First-principles data

According to r²SCAN+rVV10, orthorhombic Rb₂TiVS₄ (Fddd) has a magnetic moment on the titanium atom of 0.57 μB, a magnetic moment on the vanadium atom of 1.78 μB and a magnetic moment on the sulfur atom of -0.04 μB. At the r²SCAN+U level, rhombohedral CsCuRu₂O₈ (R3̄) shows a magnetic moment on the copper atom of -0.34 μB and a magnetic moment on the ruthenium atom of 0.49 μB. At the DFT-r2SCAN level, monoclinic Fe₅Al (C2/m) shows a magnetic moment on the aluminum atom of -0.15 μB. At the DFT-r2SCAN level, MnNiRuSn (F-43m) shows a magnetic moment on the manganese atom of 3.81 μB, a magnetic moment on the nickel atom of 0.71 μB and a magnetic moment on the ruthenium atom of 0.52 μB. Measurements on MnNiRuSn (alloy, L2_1-type with Ni/Ru disorder on 4c/4d, Fm-3m) find an ordered moment of 1.69 μB (for Mn, 1.5 K, powder neutron diffraction). According to r²SCAN+U, monoclinic CoP₂O₇ (P2₁/c) has a magnetic moment on the cobalt atom of 0.92 μB. At the DFT-r2SCAN level, hexagonal Hf₃CoIrCuAl₃ (P6̄) shows a magnetic moment on the hafnium atom of -0.05 μB, a magnetic moment on the cobalt atom of 0.89 μB and a magnetic moment on the iridium atom of -0.07 μB. At the DFT-r2SCAN level, hexagonal UPH (P6̄m2) shows a magnetic moment on the uranium atom of 1.61 μB and a magnetic moment on the phosphorus atom of -0.10 μB. According to r²SCAN+U+rVV10, trigonal CsMnScCl₆ (P312) has a magnetic moment on the manganese atom of 4.49 μB. According to DFT-r2SCAN, trigonal CsPtTeO₆ (P312) has a magnetic moment on the platinum atom of 0.30 μB. At the r²SCAN+rVV10 level, triclinic C₁₃H₁₃Cl₂CuN₃OS (P1̄) shows a magnetic moment on the copper atom of 0.62 μB and a magnetic moment on the oxygen atom of 0.05 μB. At the DFT-r2SCAN level, tetragonal NiRhCu₂ (P4mm) shows a magnetic moment on the nickel atom of 0.77 μB and a magnetic moment on the rhodium atom of 0.81 μB. At the DFT-r2SCAN level, RbNpO2(CO3) (Pmn21) shows a magnetic moment on the neptunium atom of 1.56 μB. According to DFT-r2SCAN, orthorhombic TiMn₆Al₅ (Immm) has a magnetic moment on the titanium atom of -1.18 μB. According to DFT-r2SCAN, TiCuAl (Imma) has a magnetic moment on the titanium atom of 0.97 μB and a magnetic moment on the copper atom of 0.05 μB. According to DFT-r2SCAN, monoclinic FeTeSe (P2/m) has a magnetic moment on the selenium atom of 0.04 μB. At the DFT-r2SCAN level, rhombohedral Li₇RhO₆ (R3) shows a magnetic moment on the rhodium atom of 0.89 μB. According to r²SCAN+U, orthorhombic TlHg₂MoF₆ (Immm) has a magnetic moment on the molybdenum atom of 0.54 μB. At the r²SCAN+rVV10 level, monoclinic Rb₂LiPuBr₆ (P2₁/c) shows a magnetic moment on the plutonium atom of 4.79 μB. At the DFT-r2SCAN level, tetragonal CePd₅Al₂ (I4/mmm) shows a magnetic moment on the cerium atom of 0.80 μB. At the DFT-r2SCAN level, tetragonal Zr₄RuBi₂ (I4/mcm) shows a magnetic moment on the zirconium atom of 0.12 μB and a magnetic moment on the ruthenium atom of 0.09 μB. According to DFT-r2SCAN, MgMnCu4Al2 (P4/mmm) has a magnetic moment on the manganese atom of 3.76 μB. According to r²SCAN+U, triclinic CuCrO₃ (P1̄) has a magnetic moment on the copper atom of -0.65 μB and a magnetic moment on the chromium atom of 1.65 μB. According to r²SCAN+U+rVV10, trigonal KPbVCl₆ (P312) has a magnetic moment on the vanadium atom of 1.77 μB. At the DFT-r2SCAN level, NbVFe4 (F-43m) shows a magnetic moment on the niobium atom of -0.74 μB, a magnetic moment on the vanadium atom of -2.05 μB and a magnetic moment on the iron atom of 2.28 μB.